In experiments on NiAsSe (P213), the volume is 16.66 Å³/atom (diffraction). HISS gives NiAsSe (Pmn21) a volume of 16.7 Å³ per atom.

r²SCAN gives orthorhombic Ti3Sn a chroma C* of 1, a lightness L* of 76, a redness a* of 0.00, a yellowness b* of 1, a least plasma energy over polarisations of 1.39 eV and a ratio of the second-greatest to the greatest of the three principal plasma energies of 0.96.

r2SCAN+rVV10 gives a Pt3Si(110)/V(110) junction a work of separation of 5.33 J/m², a shortest distance across of 2.48 Å and a contact potential of 0.56 eV.

HSE12s predicts that monoclinic W3VS4Se4 (Cm) has a density of states within about 0.4 eV of the Fermi level of 0.201 states/eV per atom.